MgNi3In2 in P-3m1; DFT (r2SCAN); magnetic moment 0.00 μB/atom
Mn3Si2Te6 in P-31c, at 4.5 GPa; hybrid DFT (HSE06) (remark: not the ground state); magnetic moment 1.21 μB/atom
V4OF11 in C2; r2SCAN+U; magnetic moment 0.44 μB/atom
PbSc2RuO6 in R3, +2% biaxial strain in the (0001) plane; hybrid DFT (HSE06); magnetic moment 0.20 μB/atom
SrMo2O6 in P-1; DFT (r2SCAN) (remark: the magnetic order is undecided); magnetic moment 0.00 μB/atom
Ta in Im-3m; DFT (r2SCAN); magnetic moment 0.00 μB/atom
CePdAl in P-62m; DFT (r2SCAN) (remark: the magnetic order is undecided); magnetic moment 0.35 μB/atom
β-FeSe in P4/nmm; vdW-DF2 (remark: in its own antiferromagnetic order); magnetic moment 0.00 μB/atom
BAs in P-6m2; hybrid DFT (HSE06); magnetic moment 0.00 μB/atom
Mn4GeSi3 in P2_1; DFT (r2SCAN); magnetic moment 1.03 μB/atom
AgLaCoAl2 in P4/mmm, using the MgLaCoAl2 cell parameters; DFT (r2SCAN); magnetic moment 0.20 μB/atom
Sc5Zr4Ag in P4/mmm; DFT (r2SCAN); magnetic moment 0.01 μB/atom
Bi3Ir3O11 in Pn-3; DFT (r2SCAN) (remark: the magnetic order is undecided); magnetic moment 0.00 μB/atom
Fe5Pd in P4/nmm; DFT (r2SCAN); magnetic moment 2.32 μB/atom
LaMoO4 in C2/c; r2SCAN+rVV10; magnetic moment 0.00 μB/atom
CaCuF6 in R-3, -0.8% biaxial strain in the (0001) plane; DFT-PBEsol; magnetic moment 0.12 μB/atom
LiCeZrS4 in Imma; DFT (r2SCAN); magnetic moment 0.14 μB/atom
ZrMnZn3Cu in R3m; DFT-PBEsol; magnetic moment 0.33 μB/atom
NaMnVCl6 in P-31c; r2SCAN+U; magnetic moment 0.78 μB/atom
CsK2TcO4 in I-42m; DFT (r2SCAN); magnetic moment 0.00 μB/atom
CeAl in Cmcm; DFT (r2SCAN); magnetic moment 0.55 μB/atom [lab value: saturation moment per atom 0.8 μB (in a saturating field, 2 K, magnetisation at 140 kOe)]
RbIn2NpI6 in R3; r2SCAN+rVV10; magnetic moment 0.40 μB/atom
Ca2YTcO6 in P2_1/c; DFT (r2SCAN); magnetic moment 0.20 μB/atom
CoNi4 in Immm; DFT (r2SCAN); magnetic moment 0.93 μB/atom
LiZnGaN2 in P-4m2; hybrid DFT (HSE06); magnetic moment 0.00 μB/atom
TiNiCo5 in P4/mmm; WC; magnetic moment 1.08 μB/atom
Zr2ZnSi2 in Pmmn; DFT (r2SCAN); magnetic moment 0.00 μB/atom
Ba2MgRh in R3m; r2SCAN+rVV10; magnetic moment 0.16 μB/atom
Ti6MoFe5 in Immm; DFT (r2SCAN); magnetic moment 0.19 μB/atom
LiScUS4 in Imma; DFT (r2SCAN); magnetic moment 0.29 μB/atom
YMn6Sn6 in P6/mmm; DFT (r2SCAN) (remark: the magnetic order is undecided); magnetic moment 1.60 μB/atom
Gd3NbO7 in Cmcm; DFT (r2SCAN); magnetic moment 0.00 μB/atom